When tetragonal Zn2BeMgO4(100) surface (No. 121) (6.6 Å thick film) is calculated with HSE, the theoretical band gap is 1.80 eV.
When triclinic Cs2U3O14Te2 (No. 2) is calculated with r²SCAN, the theoretical band gap is 2.28 eV.
When orthorhombic InS is calculated with an optimally tuned hybrid with spin-orbit coupling, the theoretical band gap is 1.97 eV. Measurements on InS (Pnnm) find a band gap of 1.9 eV (single crystal, 300 K, optical measurements).
When orthorhombic LiAsO3 (No. 52) is calculated with r2SCAN+rVV10, the theoretical band gap is 3.36 eV.
When triclinic Ba(OH)I·4H2O (No. 2) is calculated with HSE, the theoretical band gap is 4.82 eV.
When tetragonal SnIn2Te (No. 122) (start: HSE06) is calculated with GW (G0W0@HSE06), the theoretical band gap is 0.35 eV.
We ran r²SCAN on tetragonal Pt2RhMn (No. 123) and found that its theoretical band gap is 0.00 eV.
We ran HSE on cubic WPaBa2O6 (No. 225) and found that its theoretical band gap is 1.49 eV.
We ran N12-SX on the (010) surface of Sr2HfTe4 (Pbam) (13.1 Å film) and found that its theoretical band gap is 1.45 eV.
When orthorhombic Mg2OS (No. 59) is calculated with HISS, the theoretical band gap is 4.98 eV.
We ran HSE on orthorhombic Sn3Se (No. 25) and found that its theoretical band gap is 0.00 eV.
When C12H9ClN2O (P-1) is calculated with HSE, the theoretical band gap is 3.55 eV.